* As2Se3 (P-3m1, #164), nanosheet, 2 layers: GW (G0W0@r2SCAN) calculated band gap 1.06 eV; vs experiment: bulk As2Se3 (P21/c): band gap = 1.99 eV (single crystal, 10 K, electroabsorption)
* BaPd2BiSb (P2_1/m, #11): r2SCAN+rVV10 interband ε2 (0.5 eV) 80, interband ε2 (0.75 eV) 42, interband ε2 (1 eV) 27, interband ε2 (1.25 eV) 20, interband ε2 (1.5 eV) 12, interband ε2 (2 eV) 6.8
* Mg2LaAs2 (P-3m1): MS0 (remark: doubtful: it includes the strain energy of another functional's geometry) formation energy -1.01 eV per atom
* Ti6Fe5Co (Cmmm, #65): r2SCAN with spin–orbit coupling magnetic anisotropy constant 0.0055 MJ/m³, magnetic anisotropy energy 0.0013 meV per magnetic atom, spin magnetisation 0.08 T
* ICl5 (Pm): r2SCAN+rVV10 reflectance (450 nm) 18 %, reflectance (550 nm) 19 %, reflectance (633 nm) 16 %, reflectance (650 nm) 16 %
* chalcopyrite ZnSnSb2, Sn-site Al, in the growth that favours it most: r2SCAN+rVV10 with HSE06 band edges formation energy with Fermi level in mid gap -0.08 eV
* Sr2InMoO6 (P2_1/c, #14): r2SCAN+U quadrupole coupling size (In) 138 MHz, highest NQR line (In) 22.8 MHz, field gradient Vzz (Mo) 6.88 ×10²¹ V/m², field gradient's asymmetry (Mo) 0.06, quadrupole coupling size (Mo) 3.66 MHz, highest NQR line (Mo) 1.10 MHz
* GaSb/In0.9375Ga0.0625As0.8125Sb0.1875 on GaSb(001): HSE06 with spin–orbit coupling electron barrier from the first layer into the second -0.829 eV, hole barrier from the first layer into the second 0.387 eV, calculated first layer's gap 0.589 eV, calculated second layer's gap 0.147 eV
* FeRuIrSi (F-43m, #216): DFT (r2SCAN) density 12.1 g/cm³
* Sr3AlO4F (I4/mcm, #140), electron carriers: r2SCAN with spin–orbit coupling Seebeck coefficient at 600 K (doping 1e+18 per cm³) -473 μV/K, Seebeck coefficient at 600 K (doping 1e+19 per cm³) -279 μV/K, Seebeck coefficient at 600 K (doping 1e+20 per cm³) -111 μV/K, Seebeck coefficient at 600 K (doping 1e+21 per cm³) -59 μV/K
* ZnFeAlO4 (Imma, #74): GW (G0W0@r2SCAN) calculated band gap 3.08 eV
* C9H11BBrF4FeO2Sb (P-1, #2): r2SCAN+rVV10 field gradient Vzz (B) 0.31 ×10²¹ V/m², field gradient's asymmetry (B) 0.40, quadrupole coupling size (B) 0.300 MHz, highest NQR line (B) 0.154 MHz, field gradient Vzz (Br) 47.0 ×10²¹ V/m², field gradient's asymmetry (Br) 0.05